- BaIn2O4 (#227): r2SCAN elastic tensor component C11 135 GPa, elastic tensor component C12 115 GPa, elastic tensor component C44 43.9 GPa
- Fe3Ni (#223): r2SCAN Im ε_inter at ħω = 0.5 eV 29, Im ε_inter at ħω = 0.75 eV 29, Im ε_inter at ħω = 1 eV 17, Im ε_inter at ħω = 1.25 eV 27, Im ε_inter at ħω = 1.5 eV 34, Im ε_inter at ħω = 2 eV 24
- Co(AsF3)2(AsF6)2 (#14): r2SCAN+U+rVV10 site-projected magnetic moment of Co 2.65 Bohr magnetons
- orthorhombic CaZrO3 (#62): r2SCAN+D3(BJ)-ATM average volume per atom 12.8 Å³ per atom [lab value: volume 12.87 Å³/atom (diffraction)]
- C7H5N5O3 (#62): r2SCAN+rVV10 shifted to the HSE06 gap calculated excess of the optical onset over the energy gap 0.00 eV, direct optical absorption onset E_onset at 10 μm⁻¹ 2.52 eV, absorption coefficient at 589 nm from direct transitions 0.00 per μm, photovoltaic efficiency limit of a 0.5 μm film from direct optical transitions 13.2 %
- Y2Au2Bi (#127): r2SCAN+rVV10 average QTAIM atomic volume of Y 15.9 Å3, average QTAIM atomic volume of Au 28.2 Å3, average QTAIM atomic volume of Bi 32.4 Å3
- TiS3 (#63): r2SCAN + spin-orbit coupling SOC-induced valence-band spin splitting 0.00 meV, k-linear spin-splitting coefficient of the valence band 0.00 eV Å, spin splitting ΔCB 0.00 meV, conduction-band spin-splitting coefficient α 0.00 eV Å
- Ca2CrRuO6 (P21/c): HSE06 high-frequency dielectric constant 6.32, real part of the refractive index 2.51, Δn 0.033, reflectivity below the band gap 0.186, high-frequency polarizability α∞ 16.9 Å³ per formula unit
- AuTeBr7 (#2): r2SCAN+rVV10 enthalpy of formation -0.29 eV atom⁻¹
- 2H-MoTe2 (#194): HSE06 + spin-orbit coupling intrinsic a-axis conductivity per unit relaxation time (σa/τ) at T = 600 K 0.00025 ×10¹⁸ per Ω m s, intrinsic a-axis conductivity per unit relaxation time (σa/τ) at T = 900 K 0.018 ×10¹⁸ per Ω m s, undoped electrical conductivity over relaxation time along the c axis at 600 K 0.00016 ×10¹⁸ per Ω m s, undoped electrical conductivity over relaxation time along the c axis at 900 K 0.011 ×10¹⁸ per Ω m s
- K2MoO2(P2O7) (C2/c): r2SCAN root-mean-square displacement of phosphorus atoms along a at 298 K 0.102 angstrom, P rms displacement from equilibrium along b, ⟨u_b²⟩^(1/2), at 298 K 0.119 angstrom, root-mean-square displacement of phosphorus along the c axis at 298 K 0.094 angstrom, root-mean-square displacement of oxygen atoms along a at 298 K 0.129 angstrom, O rms displacement from equilibrium along b, ⟨u_b²⟩^(1/2), at 298 K 0.141 angstrom, root-mean-square displacement of oxygen along the c axis at 298 K 0.129 angstrom
- NbP (001) with a TmIn3 (100) overlayer: r2SCAN+rVV10 minimum interfacial distance 2.89 angstrom